Ga4SbP3 [P-43m]
functional: PBEsol
mean linear thermal expansion coefficient at 300 K: 5.652 10⁻⁶/K
mean Grüneisen parameter at 300 K: 0.739
heat capacity at constant pressure at 300 K: 180.48 J/(mol K)
entropy at 298.15 K: 236.72 J/(mol K)

Ni4AlB4 [Immm]
functional: a learned potential, quasi-harmonic to first order, at constant pressure, on a structure that the potential relaxed and DFT didn't
heat capacity at constant pressure at 300 K by a learned potential: 173.7 J/(mol K)

FeB-type titanium monosilicide (TiSi)
functional: PET-OMAD-S (machine-learned potential)
lowest optical phonon at the zone centre (negative if imaginary): 171.5 cm⁻¹
mean linear thermal expansion coefficient at 300 K: 8.441 10⁻⁶/K
mean Grüneisen parameter at 300 K: 1.515
heat capacity at constant pressure at 300 K: 42.64 J/(mol K)
entropy at 298.15 K: 41.02 J/(mol K)
expt.: linear thermal expansion coefficient = 8.8 10⁻⁶/K (293 to 643 K), heat capacity = 45.4 J/(mol K) (298 K), standard entropy = 49 J/(mol K) (orthorhombic, 298 K)

C2K2Pt [P-3m1]
functional: PET-OMAD-S (machine-learned potential)
lowest optical phonon at the zone centre (negative if imaginary): 50.88 cm⁻¹
mean linear thermal expansion coefficient at 300 K: 23.29 10⁻⁶/K
thermal expansion coefficient across the c axis at 300 K: 37.00 10⁻⁶/K
thermal expansion coefficient along the c axis at 300 K: -4.126 10⁻⁶/K
mean Grüneisen parameter at 300 K: 1.371
heat capacity at constant pressure at 300 K: 106.90 J/(mol K)

copper(I) bromide (CuBr) [P6_3mc]
functional: PBEsol
lowest optical phonon at the zone centre (negative if imaginary): 37.17 cm⁻¹
mean linear thermal expansion coefficient at 300 K: 10.80 10⁻⁶/K
thermal expansion coefficient along the c axis at 300 K: 9.876 10⁻⁶/K
mean Grüneisen parameter at 300 K: 0.955
heat capacity at constant pressure at 300 K: 48.78 J/(mol K)
entropy at 298.15 K: 88.00 J/(mol K)
expt.: CuBr (A): heat capacity = 13.103 cal/(mol K) (298 K); CuBr (F-43m): linear thermal expansion coefficient = 15.4 10⁻⁶/K (300 K); CuBr (cubic, F-43m): standard entropy = 96.1 J/(mol K) (298 K); CuBr (zincblende, F-43m): linear thermal expansion coefficient = 19 10⁻⁶/K (298 K)

TiNb8Ga [R3m]
functional: a learned potential, harmonic, at constant volume, on a structure that the potential relaxed and DFT didn't
harmonic heat capacity at 298 K by a learned potential: 237 J/(mol K)

AlB2-type TiB2 [P6/mmm]
functional: PBEsol
mean linear thermal expansion coefficient at 300 K: 4.628 10⁻⁶/K
mean Grüneisen parameter at 300 K: 1.274
heat capacity at constant pressure at 300 K: 43.65 J/(mol K)
entropy at 298.15 K: 26.916 J/(mol K)
expt.: linear thermal expansion coefficient = 8.1 10⁻⁶/K (commercial ceramic), heat capacity = 42.87 J/(mol K) (polycrystal, 293 K, evaluated fit to published specific heat data), standard entropy = 28.5 J/(mol K) (298.15 K)

barium rhodate (BaRhO3) [P6_3/mmc], double counting: following, kelvin: 600
functional: PBEsol+DMFT at 600 K
magnetic ions' share of the states at the poorer edge of the gap by DMFT, taken as 0 if there is no gap or a wide band sets it: 0.0 %
electronic heat capacity coefficient by DMFT: 9.5 mJ/(mol K²)